Calculated properties

Within r2SCAN, Cs2V5O13 (I4mm) is found to have a cell volume per atom of 18 Å3/atom.
K2UZrS6 (P2_1/c, monoclinic) was studied in r2SCAN+rVV10, where its cell volume per atom equals 25 Å3/atom.
pyrite-type silicon diarsenide was studied in r2SCAN, where its cell volume per atom equals 19 Å3/atom. Measurements on it find a volume of 18.21 Å³/atom (diffraction).
Within r2SCAN, TbGa3 (P63/mmc) is found to have a cell volume per atom of 19 Å3/atom. Experiment gives TbGa3 (Pm-3m) a volume of 19.67 Å³/atom (diffraction).